Crystal  Symmetry  Case  Method  Remark  Result  measured
Ga1 In2 P3  P$\bar{4}$m2  -  r2SCAN meta-GGA  -  computed min. direct gap 1.211 eV  -
Co4 Si1  I4/m  (101) face, Co-terminated, with Si beneath  r2SCAN meta-GGA  -  WF 4.16 eV  -
Ga1 N2 Sc4 Si1  P$\bar{6}$m2  -  r2SCAN meta-GGA  -  unscreened Drude ħω_p 3.93 eV; minimum principal-axis bare plasma energy ħω_p,min 1.26 eV; lowest volume plasmon energy E$_{p}$ 13.80 eV; localised surface plasmon Q factor (−ε$_{1}$/ε$_{2}$) for 633 nm light 0.09; solar energy absorption of an opaque layer 45 %  -
K1 Se3 Y1 Zn1  Cmcm  -  HSE06 hybrid DFT  -  computed minimum vertical gap between the valence and conduction bands 3.08 eV; computed band-gap energy (incl. SOC) 2.93 eV  -
Cu1 K1 S3 U1  Cmcm  +1.5% strain applied along the [001] axis  DFT (PBEsol)  -  maximum first-shell Cu–neighbour separation r$_{max}$ 2.335 Å; average transverse strain -0.319 %  -
C$_{2}$H$_{4}$O$_{2}$SSe  Pc  uniaxially strained by -3% along [010], zero transverse strain  HSE06+D3  -  computed E$_{g}$ 4.40 eV  -
Ca6 Ga1 N5  P6$_{3}$/mcm  at a temperature of 300 K  r2SCAN meta-GGA  -  lattice thermal conductivity along the a axis within a single 100 nm grain 3.0 W/m·K; intragranular κ$_{lat}$ along the b axis (grain size 100 nm) 3.0 W/m·K; intragranular κ$_{lat}$ along the c axis (grain size 100 nm) 3.3 W/m·K  -
C$_{9}$H$_{5}$N  P$\bar{1}$  -  rVV10  -  volume 10.8 A^3/atom  volume 11.57 Å³/atom (173 K, diffraction)
Cs2CuNiCl6  I4/mmm  -  r2SCAN+U+rVV10 shifted to the HSE06 gap  -  computed offset of the absorption onset above the band gap 0.33 eV; direct absorption onset at α = 10 μm⁻¹ 2.75 eV; optical absorption coefficient for vertical transitions at a wavelength of 589 nm 0.00 per μm; photovoltaic efficiency limit of a 0.5 μm film from direct optical transitions 7.8 %  -
Ag2 Cd1 S3 Si1 Te1  Cm  (110) face  r2SCAN+rVV10  -  surface energy γ 0.50 J/m2  -
Hg1 In2 La1 Si1  I4mm  -  HISS  -  computed E$_{g}$ 0.00 eV  -
titanite-type CaAlTaO$_{5}$  -  Tb substitutional on Ca ($\mathrm{Tb_{Ca}}$)  r2SCAN with HSE06 band edges  further charges may be stable  N$_{unpaired}$ (excluding 4f, q = +1) 0.00; N$_{unpaired}$ (excluding 4f, q = 0) 1  -
I2 P1 Y2  P$\bar{3}$m1  -  r2SCAN+rVV10  -  average Bader charge of Y 1.78 e; average Bader charge of P -2.11 e; average Bader charge of I -0.72 e  -
Ag2 Li2 S4 Ti1  I$\bar{4}$2m  vanadium substitutional on Ti, 1 out of 4  PET-OMat-S (machine-learned potential)  -  substitutional energy 1.68 eV  -
LaScO$_{3}$/PbGe$_{0.5}$Hf$_{0.5}$O$_{3}$ interface on LaScO$_{3}$(001)  -  -  a dielectric-dependent hybrid+SOC  -  ΔE$_{v}$ (LaScO3 relative to PbGe0.5Hf0.5O3) -0.807 eV; computed band gap E$_{g}$ of LaScO$_{3}$ 6.168 eV; computed band gap E$_{g}$ of PbGe0.5Hf0.5O3 3.138 eV  -
Al1 Ca2 Mg1  Fm$\bar{3}$m  -  r2SCAN meta-GGA  -  absorption cross section per unit volume of a small sphere in water from 400 to 700 nm 21 μm²/μm³; absorption cross section per unit volume of a small sphere in water from 700 to 1350 nm 8.6 μm²/μm³  -
Sr3Po2Se  P-3m1  -  r2SCAN+rVV10  -  E$_{f}$ -1.95 eV/atom  -
In5N3Sb2  R-3m  -  PET-OMat-S (machine-learned potential)  -  bulk modulus B 70 GPa  -
Cs3RbAu2H6  P-3m1  -  HSE06 hybrid DFT  -  computed E$_{g}$ 2.82 eV  -
ordered Zr$_{0.25}$Ti$_{0.75}$Fe  P4/mmm  -  r2SCAN meta-GGA  -  real part of the dielectric function at 633 nm 3.2; imaginary relative permittivity (2nk) at 633 nm 19  -
TmCo2B2C  I4/mmm  -  r2SCAN meta-GGA  -  maximum atomic-sphere spin moment excluding 4f moments 0.98 μB  -
Cd1 Sn1 Sr1 Zn2  Imm2  -  HSE06 hybrid DFT  -  computed E$_{g}$ 0.00 eV  -
Y2TiPd6  P6/mmm  on the lattice of Y2TiCu6  HISS  -  magnetic moment 0.13 μB/atom  -
ScZnIn  P63mc  -  r2SCAN meta-GGA  -  E$_{f}$ -0.48 eV/atom  -